Simulation summary

When Ti3CAs (space group Cmcm) is calculated with r²SCAN, the mean atomic volume is 13.7 A^3/atom.

When rhombohedral Ca5Al2 (space group R-3m, no. 166) is calculated with r²SCAN, the mean atomic volume is 32.2 A^3/atom.

In the lab, unstrained PuRh3 (Pm-3m) shows a volume of 16.11 Å³/atom (diffraction). We ran r²SCAN on cubic PuRh3 (space group Pm-3m, no. 221) (+1.2% biaxial strain in the (111) plane) and found that its mean atomic volume is 15.8 A^3/atom.

When cubic HfIrAuIn (space group F-43m, no. 216) is calculated with HSE06, the mean atomic volume is 18.1 A^3/atom.

We ran r2SCAN+U on monoclinic Na5Co2O5 (space group C2/c, no. 15) and found that its mean atomic volume is 13.6 A^3/atom.

When Mg2ZnO3 (space group P4/nmm) (+3% uniaxial strain along [100]) is calculated with GGA-PBEsol, the mean atomic volume is 9.6 A^3/atom.

When cubic Nb6GePt (space group Pm-3, no. 200) is calculated with HSE06, the mean atomic volume is 17.0 A^3/atom.

When orthorhombic Pb2MgO3 (space group Pnma, no. 62) is calculated with r²SCAN, the mean atomic volume is 17.1 A^3/atom.

We ran GGA-PBEsol on Al2TeSe4 (space group I4/m) (-1% biaxial strain in the (001) plane) and found that its mean atomic volume is 24.7 A^3/atom.

We ran GGA-PBEsol on tetragonal Be2SnGeP4 (space group I-4, no. 82) and found that its mean atomic volume is 18.4 A^3/atom.

When monoclinic NaTlCoCl4 (space group P21/m, no. 11) is calculated with r2SCAN+U+rVV10, the mean atomic volume is 25.9 A^3/atom.

In experiments on Na2BaCuV2O8 (C2/c), the volume is 13.44 Å³/atom (diffraction). When monoclinic Na2BaCuV2O8 (space group C2/c, no. 15) is calculated with r²SCAN, the mean atomic volume is 13.3 A^3/atom.